Measurements on TaS2 (P63/mmc) find a volume of 19.18 Å³/atom (diffraction). With rVV10, we obtain for 2H-TaS2 in P63/mmc a volume of 19.8 Å³/atom.